Simulation summary

compound & space group & case & theory & remark & result & experimental value \\
\hline
Nb$_2$WCr & No. 123 & - & DFT-r2SCAN & - & density of states at the Fermi level with spin-orbit coupling 0.80 per eV per atom; cohesive energy with SOC 5.85 eV atom⁻¹ & - \\
Ga$_2$TeSe$_2$ & No. 109 & - & r2SCAN+rVV10 & - & ΔH$_f$ -0.6 eV atom⁻¹ & - \\
tetragonal RbN$_3$(001) deposited on tetragonal CuGaS$_2$(110), lattice match 2 & - & - & r2SCAN+rVV10 & - & ideal work of separation 0.571 J/m2; minimum interfacial distance 2.00 Å; interfacial dipole -0.729 eV & - \\
Ba$_2$RhRuO$_6$ & No. 12 & - & DFT-r2SCAN & - & spontaneous magnetization 0.27 T; spin polarisation at the Fermi level 67 % & - \\
B3N3H12 & Pbcm & - & r2SCAN+rVV10 & - & energy above the convex hull 53 meV per atom; crystal binding energy relative to isolated atoms 3.83 eV atom⁻¹; theoretical density 1.02 g/cm3 & B3N3H12 (orthorhombic): density 0.95 g/cm³ (298 K, calculated from lattice parameters) \\
ScBiS$_3$ & No. 161 & - & SCAN+rVV10 & doubtful & electron band mass 0.74 m_0 & - \\
TmPtIn & No. 189 & - & DFT-r2SCAN & - & plasma frequency along the a axis 3.2 eV; c-axis plasma frequency 5.3 eV & - \\
LaRu2Sn2 & I4/mmm & - & DFT-r2SCAN & - & first-neighbor distance r(Ru–Sn) 2.59 Å; first-neighbor distance r(La–Ru) 3.52 Å & - \\
Rh$_2$Zn$_2$Ga & No. 127 & - & DFT-r2SCAN & - & real dielectric function ε$_1$(633 nm) 3.7; ε$_2$ at 633 nm 15 & - \\
natroxalate (sodium oxalate) & - & - & DFT-r2SCAN & - & average volume per atom 12 Å3/atom & volume 11.71 Å³/atom (140 K, diffraction) \\
CaY3 & P-6m2 & (11-20) surface, 5.4 Å film & DFT-PBEsol & - & E$_{vac}$ − E$_F$ 2.9 eV & - \\
Ba$_2$SrO$_3$ & No. 70 & (103) surface plane, Ba$_2$SrO$_3$-terminated, with Ba$_2$SrO$_3$ beneath & DFT-r2SCAN & - & filled surface-state position with respect to the VB maximum 0.19 eV; mean in-plane tensile surface stress 1.5 N/m & - \\
LaAsP4 & P21/m & holes & HSE06 + spin-orbit coupling & - & Seebeck coefficient at 600 K and a carrier concentration of 1e+18 cm⁻³ 606 μV/K; Seebeck coefficient at 600 K and a carrier concentration of 1e+19 cm⁻³ 476 μV/K; Seebeck coefficient at 600 K and a carrier concentration of 1e+20 cm⁻³ 283 μV/K; Seebeck coefficient at 600 K and a carrier concentration of 1e+21 cm⁻³ 104 μV/K & - \\
GeZrO$_3$ & No. 221 & - & MACE-MPA-0 (machine-learned potential) & - & average volume per atom 14 Å3/atom & - \\
BaPdZnAs$_2$ & No. 119 & - & DFT-r2SCAN & - & average volume per atom 22 Å3/atom & - \\
Ce$_6$CdSi$_2$S$_{14}$ & No. 143 & - & DFT-r2SCAN & - & mean Bader effective charge Q$_B$ of Ce 1.93 e; mean Bader effective charge Q$_B$ of Cd 0.91 e; mean Bader effective charge Q$_B$ of Si 2.71 e; mean Bader effective charge Q$_B$ of S -1.28 e & - \\
zincblende zinc selenide & No. 216 & Cl on the Se site complexed with Al on the Zn site & DFT-HSE06 & - & pair binding energy ((Al$_{Zn}$-Cl$_{Se}$)$^{2+}$ from Al$_{Zn}^{1+}$ + Cl$_{Se}^{1+}$, positive means attraction) -0.51 eV & - \\
Co$_6$AlGe & No. 123 & - & DFT-r2SCAN & - & theoretical density 8.34 g/cm3; crystal binding energy relative to isolated atoms 4.59 eV atom⁻¹; D(E$_F$) 0.38 per eV per atom & - \\
Si2N2O & Cmc21 & Al on Si's site next to C on N's site & DFT-r2SCAN & - & acceptor level (0/1-) above E$_v$ 0.63 eV; double acceptor level (1-/2-) above E$_v$ 3.18 eV & - \\
Ba$_2$MgAg$_3$As$_4$ & No. 115 & - & DFT-r2SCAN & - & principal component of the electric field gradient at the barium site 2.28 ×10²¹ V/m²; EFG asymmetry parameter η at the Ba site 0.52; Ba quadrupolar coupling magnitude 13.0 MHz; highest pure quadrupole resonance frequency of barium 6.81 MHz; principal component of the electric field gradient at the magnesium site 0.08 ×10²¹ V/m²; EFG asymmetry parameter η at the Mg site 0.00 & - \\
Mo2Te3Se & P-6m2 & - & r2SCAN+rVV10 & - & avg. on-site spring constant k of Mo 282 N/m; avg. on-site spring constant k of Te 168 N/m; avg. on-site spring constant k of Se 160 N/m & - \\
CeHf$_3$O$_8$ & No. 1 & p-type transport & HSE06 + spin-orbit coupling & - & Seebeck coefficient at 900 K and a carrier concentration of 1e+18 cm⁻³ 820 μV/K; Seebeck coefficient at 900 K and a carrier concentration of 1e+19 cm⁻³ 622 μV/K; Seebeck coefficient at 900 K and a carrier concentration of 1e+20 cm⁻³ 424 μV/K; Seebeck coefficient at 900 K and a carrier concentration of 1e+21 cm⁻³ 234 μV/K & - \\
strontium magnesium fluoride (SrMgF$_4$) & No. 4 & - & DFT-r2SCAN & - & hole effective mass at 2 degrees from the crystallographic a direction 3.5 m_0 & - \\
Co$_2$Ni$_3$Ir & No. 65 & - & DFT-r2SCAN & - & ħω_p (intraband, unscreened) 5.28 eV; lowest principal unscreened plasma frequency 5.07 eV; −ε$_1$/ε$_2$ at 633 nm 0.33; opaque-surface solar absorptance α$_{sol}$ 31 %; light transmittance τ$_v$ of a 10 nm layer 15 %; hyperbolic bandwidth 0.00 eV & - \\